Reported measurements

formula	volume of the unit cell (experimental) [Å³]
BaNaEuSi3O9 (P212121, 60 atoms per cell, 293 K, diffraction)	811.4
LaSF (P4/nmm, Z = 2, single crystal, single-crystal X-ray diffraction)	114.5
Sc3OsC4 (Immm, 16 atoms per cell, 293 K, diffraction)	184.2
Ba2CoTeO6 (6L-trigonal perovskite, P-3m1, Z = 3, 300 K, powder diffraction)	415.5
TlInSe2 (I4/mcm, 16 atoms per cell, diffraction)	446.5
BePd (CsCl type, Pm-3m, 2 atoms per cell, 298 K)	22.43
MgTe (wurtzite (B4), P63mc, Z = 2)	130.8
Ca2SiO4 (α, P63mc, Z = 2, single crystal, single-crystal diffraction)	187.3
AlBiBr6 (P-1, Z = 2, diffraction)	531.4
Ag (Fm-3m, 4 atoms per cell)	68.17
V3S (α (high-temperature), tI32, I-42m, 32 atoms per cell)	411.5
Eu3Sb4S9 (Pnma, Z = 4, diffraction)	1585
Gd2Be2GeO7 (P-421m, 24 atoms per cell, diffraction)	270.9
LiCl (Fm-3m, 8 atoms per cell, 300 K)	135.8
NpN (B1, Fm-3m, Z = 4)	117.6
MgNi (P4/mmm, Z = 1)	28.44
Tl (hcp, P63/mmc, 2 atoms per cell, 291 K)	57.17
Gd2Sn2O7 (pyrochlore, Fd-3m, Z = 8, powder, quoted from literature)	1141
Dy (P63/mmc, 2 atoms per cell, diffraction)	63.04
SrMnSb2 (orthorhombic Pnma, Pnma, 16 atoms per cell, 300 K, neutron powder diffraction)	446.4
SnO2 (P42/mnm, 6 atoms per cell, diffraction)	71.48
Ca (fcc, Fm-3m, 4 atoms per cell)	173.3
Mn3ZnC (perovskite, Pm-3m, Z = 1)	60.24
CuAl2O4 (H1_1 (spinel type), Fd-3m, Z = 8, diffraction)	529.5
DyRhIn5 (P4/mmm, 7 atoms per cell, single crystal, single-crystal X-ray diffraction)	155.8
Co2ZrAl (Heusler, Fm-3m, 16 atoms per cell)	224.5
Gd2Mo2C3 (C2/m, Z = 2, 293 K, diffraction)	211
MnCl2 (scacchite, R-3m, hexagonal axes, 9 atoms per cell, 298 K, X-ray diffraction)	209.8
Pb (Fm-3m, 4 atoms per cell)	120.6
Ti (β, bcc, Im-3m, 2 atoms per cell, phase stable above 900 C)	36.93
CoH16C6N6O12 (Pnnm, Z = 2, 293 K, diffraction)	745.3
NdOs4P12 (skutterudite, Im-3, 34 atoms per cell)	527.3